{"formula": "marcasite iron ditelluride", "sg": "Pnnm", "case": "F incorporated on the Te sublattice", "xc": "r2SCAN with HSE06 band edges", "remark": "further charges may be stable", "unpaired electrons (charge 0)": 3, "unpaired electrons (charge -2)": 1}
{"formula": "Ag₀.₀₅Se₀.₉₅ glass", "xc": "r2SCAN with HSE06's shift", "remark": "a learned potential made the glass; this method failed a lab check: Tauc gap, between like materials", "computed Tauc gap [eV]": 1.087}
{"formula": "La₅Sn", "sg": "Cmmm", "xc": "r2SCAN meta-GGA", "remark": "metallic, and in good metals electrons carry most of the heat", "bulk over shear modulus": 1.80, "longitudinal sound speed [km/s]": 2.97, "transverse sound speed [km/s]": 1.68, "mean sound speed [km/s]": 1.86, "Debye temperature [K]": 171, "minimum lattice thermal conductivity [W/(m K)]": 0.33}
{"formula": "WMoSi₄", "sg": "C2/m", "xc": "r2SCAN meta-GGA", "nearest neighbours (Si–Si) [Å]": 2.58, "nearest neighbours (Mo–Si) [Å]": 2.61, "nearest neighbours (W–Si) [Å]": 2.61}
{"formula": "FeInSn2", "sg": "Immm", "case": "no spin", "xc": "r2SCAN meta-GGA", "density [g/cm³]": 7.83, "cohesive energy [eV/atom]": 3.16, "states at Fermi level [per eV per atom]": 0.674}
{"formula": "LaPt₄", "sg": "I4/mmm", "xc": "DFT-LDA", "computed band gap [eV]": 0.00}
{"formula": "Hf₀.₅₁Zr₀.₂₉Y₀.₁₂Ti₀.₀₈O₁.₉₄ glass", "xc": "r2SCAN+rVV10", "remark": "a learned potential made the glass", "density [g/cm³]": 7.40}
{"formula": "orthorhombic calcium dibromide", "xc": "r2SCAN+rVV10", "rms displacement along one axis at 298 K (Ca) [Å]": 0.138, "rms displacement along one axis at 298 K (Br) [Å]": 0.160}
{"formula": "CaIr₂O₅", "sg": "Cmc2₁", "xc": "r2SCAN meta-GGA", "remark": "the magnetic order is undecided", "net magnetic moment [μB/atom]": 0.00}
{"formula": "FePd₅Te", "sg": "P4/mmm", "xc": "r2SCAN meta-GGA", "resistivity times mean free path along worst axis [×10⁻¹⁶ Ω m²]": 37.0}
{"formula": "MgInSn₄", "sg": "P2₁/c", "xc": "r2SCAN meta-GGA", "unscreened plasma energy of free electrons [eV]": 6.57, "least unscreened plasma energy over polarisations [eV]": 5.83, "lowest plasmon [eV]": 12.78, "plasmonic quality −ε1/ε2 at 633 nm": 1.4, "sunlight absorbed by an opaque piece [%]": 16, "daylight through a 10 nm film [%]": 13}
{"formula": "Zr₃Co₂Ir", "sg": "Cmmm", "xc": "r2SCAN+SOC", "magnetic anisotropy constant [MJ/m³]": 1.46, "magnetic anisotropy energy [meV per magnetic atom]": 0.47, "magnetic anisotropy field [T]": 12, "magnetic hardness parameter": 4.30, "bound on the energy product [kJ/m³]": 20, "spin magnetisation [T]": 0.32}
{"formula": "Cs2AuCl", "sg": "P4/mmm", "xc": "DFT-LDA", "mean electron effective mass [m_e]": 0.32}
{"formula": "GdCrO3", "sg": "Pnma", "xc": "DFT (PBEsol)", "remark": "not the ground state", "net magnetic moment [μB/atom]": 2.00}
{"formula": "NaCdAs", "sg": "Pnma", "xc": "HSE06+SOC", "undoped conductivity over relaxation time (a, 300 K) [×10¹⁸ per Ω m s]": 0.044, "undoped conductivity over relaxation time (a, 600 K) [×10¹⁸ per Ω m s]": 0.41, "undoped conductivity over relaxation time (a, 900 K) [×10¹⁸ per Ω m s]": 1.1, "undoped conductivity over relaxation time (b, 300 K) [×10¹⁸ per Ω m s]": 0.056, "undoped conductivity over relaxation time (b, 600 K) [×10¹⁸ per Ω m s]": 0.54, "undoped conductivity over relaxation time (b, 900 K) [×10¹⁸ per Ω m s]": 1.4}
{"formula": "Y₆P₃TeSe₂", "sg": "C2/m", "xc": "r2SCAN meta-GGA", "elastic constant (C11) [GPa]": 180, "elastic constant (C12) [GPa]": 27.9, "elastic constant (C13) [GPa]": 35.3, "elastic constant (C22) [GPa]": 153, "elastic constant (C23) [GPa]": 66.5, "elastic constant (C33) [GPa]": 143}
{"formula": "Li2AgReCl8", "sg": "P2/m", "xc": "r2SCAN+rVV10", "electrons per atom (filled shells, Ag 4d)": 9.6, "band centre from the valence band top (filled shells, Ag 4d) [eV]": -3.15, "electrons per atom (filled shells, Re 5d)": 4.9, "band centre from the valence band top (filled shells, Re 5d) [eV]": -3.40, "electrons per atom (filled shells, Cl 3p)": 5.5, "band centre from the valence band top (filled shells, Cl 3p) [eV]": -2.92}
{"formula": "MgCdS₂", "sg": "P-4m2", "xc": "r2SCAN meta-GGA", "volume [Å³/atom]": 24.0}
{"formula": "EuCuGa₃", "sg": "I4mm", "xc": "DFT (PBEsol)", "current weighted mean free path at 300 K [nm]": 8.4, "size of the currents spin polarisation [%]": 0.0}
{"formula": "GdNiGa4", "sg": "Cmcm", "xc": "r2SCAN meta-GGA", "net magnetic moment [μB/atom]": 0.00}
{"formula": "LuNi₄P₂", "sg": "P4₂/mnm", "experimental value": "Debye temperature 420 K (from the low-temperature heat capacity, on a polycrystal)", "xc": "r2SCAN meta-GGA", "remark": "metallic, and in good metals electrons carry most of the heat", "bulk over shear modulus": 2.24, "longitudinal sound speed [km/s]": 5.77, "transverse sound speed [km/s]": 3.05, "mean sound speed [km/s]": 3.41, "Debye temperature [K]": 439, "minimum lattice thermal conductivity [W/(m K)]": 1.2}
{"formula": "Ba₃Ge₂Te₆", "sg": "I4/mmm", "xc": "r2SCAN+rVV10", "plasma frequency [eV]": 3.24, "rms Fermi velocity [×10⁵ m/s]": 7.93, "resistivity times mean free path [×10⁻¹⁶ Ω m²]": 41.3, "lowest plasma frequency [eV]": 0.54, "highest plasma frequency [eV]": 3.94, "resistivity times mean free path along best axis [×10⁻¹⁶ Ω m²]": 27.8}
{"formula": "Zr₂Ni₂Al", "sg": "P4/mbm", "xc": "r2SCAN meta-GGA", "interband ε2 (3 eV)": 20, "interband ε2 (5 eV)": 9.6}
{"formula": "La2OsO5", "sg": "I4/m", "xc": "r2SCAN meta-GGA", "field gradient Vzz (La) [×10²¹ V/m²]": 5.81, "field gradient's asymmetry (La)": 0.61, "quadrupole coupling size (La) [MHz]": 28.9, "highest NQR line (La) [MHz]": 5.96}